rock-salt CdO: calculated and measured properties

Volume
- calculated, revPBE+D3: 13.2 Å³/atom
- calculated, TPSS: 13.33 Å³/atom
- calculated, r²SCAN: 13.17 Å³/atom
- calculated, r²SCANh: 12.91 Å³/atom
- calculated, vdW-DF-cx: 13.05 Å³/atom
- calculated, GGA-PBE: 13.67 Å³/atom
- calculated, AM05: 13.06 Å³/atom
- calculated, LAK: 13.6 Å³/atom
- calculated, HSE: 13.03 Å³/atom
- calculated, DFT-LDA: 12.56 Å³/atom
- calculated, GGA-PBEsol: 13 Å³/atom
- calculated, PET-MAD (a learned potential that was trained on r²SCAN), at its own relaxed structure and not DFT's: 13.01 Å³/atom
- calculated, vdW-DF-C09: 12.85 Å³/atom
- calculated, PBE0: 13.01 Å³/atom
- expt.: 12.94 Å³/atom (diffraction)

Electronic dielectric constant
- calculated, r²SCANh: 5.3
- calculated, HSE06+D3: 5.11
- calculated, r²SCAN+D3: 5.78
- calculated, HSE: 5.2
- calculated, B3LYP: 5.36
- calculated, r²SCAN0: 4.71
- calculated, HSEsol: 5.21
- calculated, r²SCAN, on the r²SCAN+D4 structure: 5.79
- calculated, r²SCAN shifted to the HSE06 gap: 5.19
- calculated, PBE0: 5.13
- expt.: 5.3 (cubic)
- expt.: 5.4
- expt.: 5.9

TO phonon
- calculated, BEEF-vdW: 228 cm⁻¹
- calculated, DFT-LDA: 269 cm⁻¹
- calculated, optB88-vdW: 247 cm⁻¹
- calculated, HSE: 249 cm⁻¹
- calculated, PET-OMAD, harmonic, on a structure that the potential relaxed and DFT didn't: 264 cm⁻¹
- calculated, HSEsol: 267 cm⁻¹
- calculated, LAK: 245 cm⁻¹
- calculated, PBE0: 250 cm⁻¹
- calculated, HSE06+D3: 274 cm⁻¹
- calculated, GGA-PBEsol: 253 cm⁻¹
- calculated, GGA-PBE: 228 cm⁻¹
- calculated, r²SCAN: 264 cm⁻¹
- calculated, r²SCAN0: 272 cm⁻¹
- calculated, vdW-DF2: 210 cm⁻¹
- expt.: 32.5 meV, or 262 cm⁻¹
- expt.: 270 cm⁻¹ (cubic)

Entropy at 300 K
- calculated, r²SCAN: 55.28 J/(K mol CdO)
- calculated, GGA-PBE: 58.94 J/(K mol CdO)
- calculated, PET-OMAD-S (machine-learned potential): 57.76 J/(K mol CdO)
- calculated, GGA-PBEsol: 57.04 J/(K mol CdO)
- calculated, DFT-LDA: 55.76 J/(K mol CdO)
- expt.: 54.8 J/(mol K) (standard entropy, 298.15 K, evaluated compilation)
- expt.: 55 J/(mol K) (standard entropy, cubic)
- expt.: 54.81 J/(mol K) (standard entropy, 298 K)
- expt.: 54.85 J/(mol K) (standard entropy, 298 K)

Density
- calculated, r²SCANh: 8.25 g/cm³
- calculated, DFT-LDA: 8.449 g/cm³
- calculated, HSE06+D3: 8.43 g/cm³
- calculated, r²SCAN+rVV10: 8.28 g/cm³
- calculated, HSE: 8.18 g/cm³
- calculated, GGA-PBEsol: 8.2 g/cm³
- calculated, rVV10: 7.805 g/cm³
- calculated, r²SCAN+D3(BJ): 8.181 g/cm³
- calculated, r²SCAN: 8.18 g/cm³
- calculated, rev-vdW-DF2: 7.991 g/cm³
- calculated, PBE+D3(BJ): 8.077 g/cm³
- calculated, GGA-PBE: 7.797 g/cm³
- expt.: 8150 kg/m³, or 8.15 g/cm³ (cubic, 298 K)
- expt.: 8.2 g/cm³ (rock-salt)
- expt.: 8.24 g/cm³ (halite structure, calculated from X-ray cell)

Debye temperature
- calculated, AM05: 339.1 K
- calculated, vdW-DF3-opt2: 347 K
- calculated, HSE: 362 K
- calculated, GGA-PBE: 333.3 K
- calculated, MS2: 352 K
- calculated, BLYP: 322 K
- calculated, DFT-LDA: 354.3 K
- calculated, GGA-PBEsol: 346.4 K
- calculated, r²SCAN+D4: 366 K
- calculated, r²SCAN: 363 K
- calculated, WC: 356.1 K
- calculated, HSEsol: 373 K
- calculated, optB88-vdW: 361.5 K
- calculated, PBE0: 364 K
- expt.: 415 K (cubic)
- expt.: 450 K
- expt.: 255 K (NaCl structure, diffraction, neutral-atom scattering factors, X-ray Debye-Waller factors)

Thermal expansion at 300 K
- calculated, GGA-PBE: 14.02 10⁻⁶/K
- calculated, PET-OMAD-S (machine-learned potential): 12.7 10⁻⁶/K
- calculated, DFT-LDA: 11.67 10⁻⁶/K
- calculated, GGA-PBEsol: 12.71 10⁻⁶/K
- calculated, r²SCAN: 12.3 10⁻⁶/K
- expt.: 14 10⁻⁶/K (300 K, handbook value)
- expt.: 14.33 10⁻⁶/K (305 to 1005 K)
- expt.: 13.2 10⁻⁶/K (293 K)
- expt.: 13.4 10⁻⁶/K (NaCl type, mean coefficient on heating, labelled alpha-1000)

Heat capacity at 300 K
- calculated, DFT-LDA: 45.34 J/(K mol CdO)
- calculated, PET-OMAD-S (machine-learned potential): 45.68 J/(K mol CdO)
- calculated, r²SCAN: 45.1 J/(K mol CdO)
- calculated, GGA-PBE: 46.26 J/(K mol CdO)
- calculated, GGA-PBEsol: 45.72 J/(K mol CdO)
- expt.: 43.4 J/(mol K) (heat capacity, 298.15 K, evaluated compilation)
- expt.: 43.43 J/(mol K) (heat capacity, B1, 298 K)
- expt.: 43.6 J/(mol K) (heat capacity, rock-salt, 298 K)
- expt.: 43.639 J/(mol K) (heat capacity, NaCl type, 298.15 K)

LO phonon
- calculated, HSEsol: 484 cm⁻¹
- calculated, HSE06+D3: 490 cm⁻¹
- calculated, r²SCAN+D4: 461 cm⁻¹
- calculated, HSE: 471 cm⁻¹
- calculated, r²SCAN+D3: 464 cm⁻¹
- calculated, B3LYP: 451 cm⁻¹
- calculated, PBE0: 474 cm⁻¹
- calculated, r²SCANh: 475 cm⁻¹
- calculated, r²SCAN0: 500 cm⁻¹
- expt.: 65.5 meV, or 528 cm⁻¹

Cohesive energy
- calculated, AFQMC on cohesion (with the RPA's size correction): 3.22 eV/atom
- calculated, AFQMC, on the r²SCAN structure: 3.22 eV/atom
- calculated, RPA, on the r²SCAN structure: 2.99 eV/atom
- calculated, r²SCAN: 3.21 eV/atom
- calculated, r²SCAN+rVV10: 3.4 eV/atom
- calculated, GGA-PBE: 2.94 eV/atom
- expt.: 147.5 kcal/mol, or 3.198 eV per atom
- expt.: 148 kcal/mol, or 3.21 eV per atom (six-coordinate structure)
- expt.: 3.2 eV per atom (rocksalt)